At the HSE06 hybrid DFT level, p-type carriers in orthorhombic scandium tungstate (remark: The holes are so heavy that they may hop rather than move in bands, which the calculation assumes) shows a thermopower at 900 K for a doping level of 1e+18 cm⁻³ of 840 uV/K, a thermopower at 900 K for a doping level of 1e+19 cm⁻³ of 642 uV/K, a thermopower at 900 K for a doping level of 1e+20 cm⁻³ of 444 uV/K and a thermopower at 900 K for a doping level of 1e+21 cm⁻³ of 248 uV/K.

At the r2SCAN meta-GGA level, Li2AgBi in F-43m, cubic shows a wavelength at the reflectance minimum of 530 nm and a reflectance at the local minimum of the reflection spectrum of 38 %.

According to r2SCAN+rVV10, InN(10-10) with a c-BN(110) overlayer has a work of interfacial separation of 1.23 J/m2, a shortest interatomic distance across the interface of 1.60 Å and a potential step due to the interface dipole of 1.22 eV.

According to r2SCAN meta-GGA, La3YSc4O12 in Pm, monoclinic (remark: signs depend on the cell's orientation) has an EO coefficient r62 of 0.58 pm/V, an EO coefficient r33 of 0.52 pm/V, an EO coefficient r11 of -0.44 pm/V, an EO coefficient r23 of -0.37 pm/V, an EO coefficient r42 of 0.35 pm/V and an EO coefficient r13 of -0.24 pm/V.

At the r2SCAN meta-GGA level, TaFeNiIr in Pmmm, orthorhombic shows a plasma energy of 3.98 eV, a square root of the mean-square Fermi velocity of 4.68 ×10⁵ m/s, a product of electrical resistivity ρ and carrier mean free path λ of 16.0 ×10⁻¹⁶ Ω m², a minimum plasma frequency of 3.87 eV, a maximum plasma frequency of 4.14 eV and a resistivity × MFP along the best axis of 14.2 ×10⁻¹⁶ Ω m².

According to r2SCAN+rVV10, Sn8Sb3 in R-3m has a real part ε1 of the complex permittivity for 633 nm light of -38 and an Im(ε) at 633 nm of 16.

At the r2SCAN shifted to the HSE06 gap level, CsMgZn3P3 in Pmm2, orthorhombic shows an a-axis refractive index at 589 nm of 3.14, a refractive index n along [010] at λ = 589 nm of 3.20 and an index of refraction for c-polarized light (589 nm) of 3.03.

At the MACE-MPA-0 (machine-learned potential) level, Ti2WNbRu4 in P4/mmm, tetragonal (remark: doubtful: the cell is unstable against strain in DFT) shows an elastic stiffness c44 of 62.48 GPa, a Poisson's ratio (Voigt–Reuss–Hill average) of 0.406, a longitudinal acoustic velocity (polycrystalline average) of 5.092 km s⁻¹, a transverse sound velocity vt of the polycrystalline aggregate of 2.029 km s⁻¹ and a Debye characteristic temperature from elastic data of 277.2 K.

Experimentally, BAs (F-43m) has a smallest direct gap of 4.12 eV (298 K, ellipsometry), a band gap of 1.82 eV (cubic (zinc blende), single crystal, 300 K, UV-visible absorption) and a density of 5.22 g/cm³. According to HSE06+D3, cubic boron arsenide in F-43m, cubic has a computed lowest direct bandgap of 4.15 eV, a computed electronic band gap Eg with SOC included of 1.72 eV, a density ρ of 5.40 g/cm3 and an energy relative to the most stable decomposition products of -17 meV atom⁻¹.

At the r2SCAN+rVV10 level, LaCrC in P4/nmm, tetragonal shows a DOS(EF) of 0.68 per eV per atom.

At the r2SCAN with HSE06 band edges level, Li substituting for Mg in magnesium diselenite in Pbcn, orthorhombic (in the growth that favours it most) (remark: further charges may be stable) shows a defect formation energy at the valence band maximum (q = -1) of 2.05 eV.

At the r2SCAN meta-GGA level, LiCd2IO6 in R-3, rhombohedral shows an energy above the convex hull of 0.0 meV atom⁻¹, a cohesive energy (E_coh) of 3.29 eV per atom, a density ρ of 6.49 g/cm3 and an E_form (SOC) of -1.077 eV per atom.

At the perturbation theory (r2SCAN) level, cadmium diarsenide in Aea2, orthorhombic (temperature: 300, bands: hse06, carriers: holes, doping: 19) shows an ε∞ used in AMSET of 10.6.

At the r2SCAN+rVV10 level, Ccce AuSn4(001) on P63/mmc InGaO3(0001) shows a shortest interatomic distance across the interface of 2.06 Å and a potential step due to the interface dipole of -0.01 eV.

At the r2SCAN meta-GGA level, ScPaV2O8 in I-4 shows a Curie transition temperature of 56 K, a mean-field ordering temperature of 70 K, a Weiss constant θ of 70 K, a magnon bandwidth of 53 meV, a magnon stiffness constant D of 137 meV Å² and a magnetic exchange stiffness (Aex) of 0.81 pJ/m.

According to r2SCAN meta-GGA, ZrMnFeP2 in I-4m2, tetragonal has a Mn quadrupolar coupling magnitude of 12.8 MHz, a highest ν_NQR(Mn) of 3.85 MHz, an EFG Vzz (Fe) of 1.03 ×10²¹ V/m², an iron electric field gradient (EFG) asymmetry parameter of 0.00, an EFG Vzz (P) of 4.73 ×10²¹ V/m² and a phosphorus electric field gradient (EFG) asymmetry parameter of 0.32.

At the r2SCAN+U+rVV10 level, Cs2RbCr2Br7 in I4/mmm, tetragonal shows a mean atoms-in-molecules (AIM) basin volume for Cs of 38.1 Å3, a mean atoms-in-molecules (AIM) basin volume for Rb of 28.0 Å3, a mean atoms-in-molecules (AIM) basin volume for Cr of 12.1 Å3 and a mean atoms-in-molecules (AIM) basin volume for Br of 36.2 Å3.

At the HSE06+SOC level, ordered InAs0.75P0.25 in Pmm2, orthorhombic shows an intrinsic Seebeck coefficient at 600 K of -391 uV/K and an intrinsic Seebeck coefficient at 900 K of -250 uV/K.

At the r2SCAN meta-GGA level, AlGe2Si2As in Imm2, orthorhombic shows a compression modulus of 80 GPa.

At the r2SCAN meta-GGA level, La2PdCu6Al3 in P2/m, monoclinic shows an unscreened Drude plasma energy of 4.25 eV, a minimum Drude plasma frequency over polarization directions of 3.63 eV, a lowest-energy plasmon of 12.86 eV, a negative of the ratio of the real to the imaginary part of the permittivity at 633 nm of 0.51, an opaque-surface solar absorptance α_sol of 36 % and a VLT (10 nm film) of 36 %.

According to r2SCAN meta-GGA, CaY3Fe in Pm-3m, cubic has a DOS(EF) of 0.79 per eV per atom.

According to r2SCAN+rVV10, DyZrSb in I4/mmm, tetragonal has a maximum atomic-sphere spin moment excluding 4f moments of 0.20 μ_B.

According to r2SCAN meta-GGA, K3Li(SeO3)2 in P-3m1, trigonal has a per-atom electron population of the occupied K(3p) states of 6.0, a DOS-weighted average of E − E_VBM over occupied K 3p states of -11.57 eV, a per-atom electron population of the occupied Se(4p) states of 2.2, a DOS-weighted average of E − E_VBM over occupied Se 4p states of -4.55 eV, a per-atom electron population of the occupied O(2p) states of 5.0 and a DOS-weighted average of E − E_VBM over occupied O 2p states of -2.02 eV.

At the GGA-PBEsol level, AgInI4 in I-4 (at 3 GPa) shows a lowest zone-centre optic mode frequency (negative when imaginary) of 37.55 cm⁻¹.